First-principles data

r2SCAN meta-GGA run on TiPd9Cu2 in P4/mmm (remark: metallic, and in good metals electrons carry most of the heat) finished: Pugh ratio (K/G) = 3.14, longitudinal sound velocity vL = 4.87 km/s, shear sound velocity = 2.30 km/s, average sound speed v_avg = 2.59 km/s, Debye temperature θD = 317 K, minimum lattice thermal conductivity = 0.89 W/(m K)
r2SCAN meta-GGA run on Ca3GeS4 in Pmm2 finished: Pugh ratio (K/G) = 1.55, longitudinal sound velocity vL = 6.06 km/s, shear sound velocity = 3.57 km/s, average sound speed v_avg = 3.95 km/s, Debye temperature θD = 416 K, minimum lattice thermal conductivity = 0.92 W/(m K)
r²SCAN+rVV10 run on Ba6Pt2P in C2/m (remark: metallic, and in good metals electrons carry most of the heat) finished: Pugh ratio (K/G) = 2.45, longitudinal sound velocity vL = 2.17 km/s, shear sound velocity = 1.12 km/s, average sound speed v_avg = 1.25 km/s, Debye temperature θD = 104 K, minimum lattice thermal conductivity = 0.19 W/(m K)
r2SCAN meta-GGA run on Sc3Mg3Pd2 in P-62m (remark: metallic, and in good metals electrons carry most of the heat) finished: Pugh ratio (K/G) = 3.20, longitudinal sound velocity vL = 4.96 km/s, shear sound velocity = 2.33 km/s, average sound speed v_avg = 2.62 km/s, Debye temperature θD = 285 K, minimum lattice thermal conductivity = 0.71 W/(m K)
r2SCAN meta-GGA run on La2Ni8P in Amm2 (remark: metallic, and in good metals electrons carry most of the heat) finished: Pugh ratio (K/G) = 2.61, longitudinal sound velocity vL = 5.13 km/s, shear sound velocity = 2.58 km/s, average sound speed v_avg = 2.90 km/s, Debye temperature θD = 354 K, minimum lattice thermal conductivity = 0.97 W/(m K)
r2SCAN meta-GGA run on stannite Cu2ZnSnS4 finished: Pugh ratio (K/G) = 2.43, longitudinal sound velocity vL = 5.10 km/s, shear sound velocity = 2.63 km/s, average sound speed v_avg = 2.95 km/s, Debye temperature θD = 324 K, minimum lattice thermal conductivity = 0.79 W/(m K) [experiment: Cu2ZnSnS4 (I-4): Debye temperature 302 K (single crystal, calorimetric, heat capacity below 7 K)]
r2SCAN meta-GGA run on C14 FeBe2 (remark: metallic, and in good metals electrons carry most of the heat) finished: Pugh ratio (K/G) = 0.98, longitudinal sound velocity vL = 8.75 km/s, shear sound velocity = 5.75 km/s, average sound speed v_avg = 6.30 km/s, Debye temperature θD = 914 K, minimum lattice thermal conductivity = 2.7 W/(m K)
r2SCAN meta-GGA run on Sr8Pd2Pt in C2/m (remark: metallic, and in good metals electrons carry most of the heat) finished: Pugh ratio (K/G) = 2.09, longitudinal sound velocity vL = 3.03 km/s, shear sound velocity = 1.64 km/s, average sound speed v_avg = 1.83 km/s, Debye temperature θD = 159 K, minimum lattice thermal conductivity = 0.30 W/(m K)